Crystal	Space group	System	Functional	Result	measured
Hf₄S	P6₃/mmc	-	r²SCAN+rVV10	ρ 12.12 g cm⁻³; signed distance to the hull of all other phases (positive above) 43 meV/atom; cohesive energy 6.64 eV per atom; DOS at EF 0.59 per eV per atom	-
Co₂SiSe₃	P2₁	-	r²SCAN+rVV10	E_f -0.29 eV per atom	-
Sb₂SSeTe	R3m	two-dimensional structure, 2-layer	r²SCAN+D3(BJ)	cleavage energy Ecl 0.34 J m-2	-
RbNaCrO₄	I-4	-	r²SCAN	E_f -2.06 eV per atom	-
Au₂As₂O₇	Imm2	-	HSE	calculated band gap Eg 2.22 eV	-
NaLi2BrCl2	Cmc21	-	r²SCAN	maximum thickness-mode coupling k_t² for longitudinal bulk acoustic waves 17.0 %; highest longitudinal piezoelectric charge constant 39.9 pC/N; highest longitudinal piezoelectric stress constant 0.53 C m⁻²; largest transverse piezoelectric stress coefficient e31,f of a film clamped in plane 0.53 C m⁻²; maximum piezoelectric voltage constant g33 503.3 mV m/N; max. harvester FoM e31,f²/ε 4.5 GPa	-
Cs2BaEuCl6	P21/c	-	GGA-PBE	E_f -2.33 eV per atom	-
1T-TaS2	P-3m1	sheet, 3 layers	PBE+D3(BJ)	cleavage energy Ecl 0.62 J m-2	-
AgMoO₂(AsO₄)	Pnma	-	r²SCAN	ρ 4.97 g cm⁻³; cohesive energy 4.62 eV per atom	-
MoSSe	P-6m2	applied [1-100]–[0001] shear of +6.75%	HSE	calculated smallest valence-to-conduction band gap at the same k-point 1.210 eV	-
PbTiCl₆	R3	two-dimensional structure, thickness 1 layer	rev-vdW-DF2	cleavage energy Ecl 0.19 J m-2	-
GeSi₃O₈	C2/m	at 6 GPa	RPBE+D3	calculated smallest valence-to-conduction band gap at the same k-point 4.238 eV	-
ThPdSn	P63mc	-	r²SCAN	ρ 10.33 g cm⁻³; signed distance to the hull of all other phases (positive above) 51 meV/atom; cohesive energy 5.34 eV per atom; DOS at EF 0.11 per eV per atom	-
KNaCaCl₄	Imma	-	r²SCAN+rVV10	mean atomic volume 30.1 Å^3/atom	-
LiAlSe₂ (lithium aluminum selenide)	I-42d	-	a fit to the RPA's screening (on r²SCAN's bands)	screening parameter 1.17 Å⁻¹	-
K₂SnO₂	P2₁2₁2₁	-	the Bethe-Salpeter equation (on r²SCAN's bands)	Bethe-Salpeter binding energy Eb of the first singlet exciton 0.672 eV; energy of the first bright exciton relative to the lowest singlet exciton 0.000 meV; first bright exciton's total oscillator strength 1.48 per nm³; f_osc (first bright exciton, optimal polarization) 4.4 per nm³; singlet–triplet exchange splitting of the lowest exciton 554.6 meV	-
LuAuAl₂	Cmcm	-	r²SCAN	ρ 9.51 g cm⁻³; signed distance to the hull of all other phases (positive above) 11 meV/atom; cohesive energy 4.42 eV per atom; DOS at EF 0.26 per eV per atom	-
rock-salt MgS	Fm-3m	-	GGA-PBEsol	mean atomic volume 17.4 Å^3/atom	volume = 17.61 Å³/atom (diffraction)
zinc-blende ZnS	F-43m	under uniaxial strain of -0.8% in the [111] direction	PBE+D3(BJ)	mean atomic volume 19.8 Å^3/atom	unstrained ZnS (F-43m): volume = 20.51 Å³/atom (diffraction)
Rb3CuPb4	Pmmn	-	r²SCAN+rVV10	modulus of elasticity in shear 7.9 GPa; Young's modulus E 20.2 GPa	-
Ti₂MoCN₂	I4/mmm	-	r²SCAN	wavenumber of the lowest-lying optical phonon at the Brillouin zone centre (negative if imaginary) 156.2 cm-1	-
KCr₅Te₆Se₂	C2/m	-	r²SCAN	mean atomic volume 26.1 Å^3/atom	-
LaCu₂	P6/mmm	-	GGA-PBEsol	wavenumber of the lowest-lying optical phonon at the Brillouin zone centre (negative if imaginary) 121.8 cm-1; basal-plane resistivity due to electron-phonon scattering at 300 K 15.57 micro-ohm cm; phonon-limited resistivity along the c axis at 300 K 26.67 micro-ohm cm; electron-phonon coupling strength λ 0.419; mean free path le of conduction electrons at 300 K 6.467 nm	-
TlSbTe2	P-1	-	r²SCAN+rVV10	modulus of elasticity in shear 11 GPa; Young's modulus E 29 GPa	-
CaCuO₂	P4/mmm	at 20 GPa	PET-OMAD-S (machine-learned potential)	mean atomic volume 10.1 Å^3/atom	-
KSCl₅	C2	-	HSE	E_f -0.61 eV per atom	-
Mn₂Be₁₇	R-3m	-	GGA-PBE	E_f -0.07 eV per atom	-
K₂RuCl₆ (potassium hexachlororuthenate(IV))	I4/mmm	-	r²SCAN+rVV10	ρ 2.91 g cm⁻³; signed distance to the hull of all other phases (positive above) -73 meV/atom; cohesive energy 3.37 eV per atom	K2RuCl6 (Fm-3m): density = 2.782 g/cm³
SrMg₂Sb₂	P-3m1	+1% isotropic strain within the (0001) plane	GGA-PBEsol	calculated band gap Eg 0.77 eV	-
YNiC₂	Amm2	-	r²SCAN+rVV10	net spin moment 0.00 μB per atom	-
wurtzite cadmium sulphide	-	-	GGA-PBE	ρ 4.61 g cm⁻³; signed distance to the hull of all other phases (positive above) -379 meV/atom; cohesive energy 2.56 eV per atom	density = 4.8 g/cm³ (Ag-activated scintillator), cohesive energy = 2.84 eV per atom (heats of formation)
HgAl₂Te₄	I-42m	-	HSEsol	calculated smallest direct band-gap energy Eg,dir 2.05 eV; calculated SOC-corrected band gap 1.60 eV; ρ 5.81 g cm⁻³; signed distance to the hull of all other phases (positive above) 12 meV/atom	HgAl2Te4 (defect chalcopyrite, I-4): density = 5.81 g/cm³ (structure assignment uncertain)